First-principles data

When tetragonal barium rhodium phosphide BaRh₂P₂ (space group I4/mmm) is calculated with r²SCAN, the mean linear thermal expansion at 300 K is 13.3 ppm/K, the fully quasi harmonic thermal expansion at 300 K is 14.9 ppm/K, the mean Gruneisen parameter at 300 K is 1.78, the thermal pressure at 300 K is 3.5 MPa/K and the zero point swelling is 0.47 % of volume. We ran r²SCAN on orthorhombic lanthanum germanide LaGe (space group Cmcm) and found that its mean linear thermal expansion at 300 K is 13.9 ppm/K, its fully quasi harmonic thermal expansion at 300 K is 18.6 ppm/K, its electrons part of thermal expansion is 0.1 ppm/K, its mean Gruneisen parameter at 300 K is 1.72, its thermal pressure at 300 K is 2.6 MPa/K and its zero point swelling is 0.34 % of volume. We ran r²SCAN on cubic Ga₄As₃P (space group P4̄3m) and found that its mean linear thermal expansion at 300 K is 6.3 ppm/K, its mean linear thermal expansion from 300 to 1000 K is 6.9 ppm/K, its fully quasi harmonic thermal expansion at 300 K is 6.4 ppm/K, its mean Gruneisen parameter at 300 K is 0.82, its thermal pressure at 300 K is 1.4 MPa/K and its zero point swelling is 0.40 % of volume. In experiments on Mg3N2 (Ia-3), the linear thermal expansion coefficient is 11.4 10⁻⁶/K (film, 100 nm, 300 to 900 K, X-ray diffraction). We ran r²SCAN on anti-bixbyite Mg₃N₂ and found that its mean linear thermal expansion at 300 K is 8.7 ppm/K, its mean linear thermal expansion from 300 to 1000 K is 10.8 ppm/K, its fully quasi harmonic thermal expansion at 300 K is 9.0 ppm/K, its mean Gruneisen parameter at 300 K is 1.21, its thermal pressure at 300 K is 3.0 MPa/K and its zero point swelling is 1.03 % of volume.